Calculations on orthorhombic Mo2P3 (#36) with r2SCAN meta-GGA yield a mass per unit volume of 6.42 g/cc, an E_hull (compound itself excluded from the hull) of 86 meV/atom, an atomisation energy per atom of 4.82 eV/atom and a DOS at EF of 0.26 per eV per atom.
In the lab, MoZnBa2O6 (Fm-3m) shows a = 8.103 Å. With GGA-PBEsol, we obtain for cubic MoZnBa2O6 (#225) a mass per unit volume of 6.736 g/cc, a mean distance to the closest neighbouring atom of 2.127 Å, an a of 8.065 Å and a mean bond length between the Mo site and its 6 nearest neighbours of 1.922 Å.
With r²SCAN+rVV10, we obtain for tetragonal CoCuYBaO5 (#123) a mass per unit volume of 6.44 g/cc, an atomisation energy per atom of 5.64 eV/atom and a DOS at EF of 0.225 per eV per atom.
With r2SCAN meta-GGA, we obtain for LaPtSb (P63mc) a mass per unit volume of 9.90 g/cc, an E_hull (compound itself excluded from the hull) of -98 meV/atom, an atomisation energy per atom of 5.39 eV/atom and a DOS at EF of 0.20 per eV per atom.
With r2SCAN meta-GGA, we obtain for tetragonal Th2PoTe (#123) a mass per unit volume of 11.14 g/cc and an atomisation energy per atom of 5.15 eV/atom.
With r2SCAN meta-GGA, we obtain for orthorhombic W4ScB5 (#63) a mass per unit volume of 13.06 g/cc, an atomisation energy per atom of 7.16 eV/atom and a DOS at EF of 0.35 per eV per atom.
Calculations on tetragonal VTiLiO4 (#91) with r2SCAN meta-GGA yield a mass per unit volume of 3.92 g/cc, an E_hull (compound itself excluded from the hull) of 2 meV/atom and an atomisation energy per atom of 6.08 eV/atom.
In the lab, PbSiO3 (phase not stated) shows a density of 6.49 g/cm³ (given as specific gravity). With GGA-PBE, we obtain for orthorhombic PbSiO3 (#19) a mass per unit volume of 5.65 g/cc, an E_hull (compound itself excluded from the hull) of 10 meV/atom and an atomisation energy per atom of 5.52 eV/atom.